Calculated properties

r2SCAN+U+rVV10 gives V2OCl4 [#12] a calculated band gap of 1.42 eV.

DFT-PBEsol gives cristobalite-type germanium dioxide [#92] (+2.4% isotropic strain within the (100) plane) a calculated band gap of 3.39 eV. In the lab, unstrained GeO2 (rutile, P42/mnm) shows a band gap of 4.68 eV.

hybrid DFT (HSE06) gives AuAs [I4/mmm] (on the lattice of AuSb) a calculated band gap of 0.00 eV.

G0W0@PBE gives orthorhombic lithium gallium selenide (single point on the r2SCAN geometry) a calculated band gap of 3.49 eV. As measured, LiGaSe2 (Pna21) has a band gap of 3.66 eV (at 80 K, from the optical absorption edge, on a single crystal).

hybrid DFT (HSE06) predicts that Hf3Pt4Bi4 [I-42m] has a calculated band gap of 0.51 eV.

LC-ωPBE gives GaBP2 [P-4m2] (at 4 GPa) a calculated band gap of 5.45 eV.

hybrid DFT (HSE06) gives Ba2HOBr [P3m1] a calculated band gap of 4.67 eV.

SCAN gives NbCo3S4 [#215] (remark: not the ground state) a calculated band gap of 0.00 eV.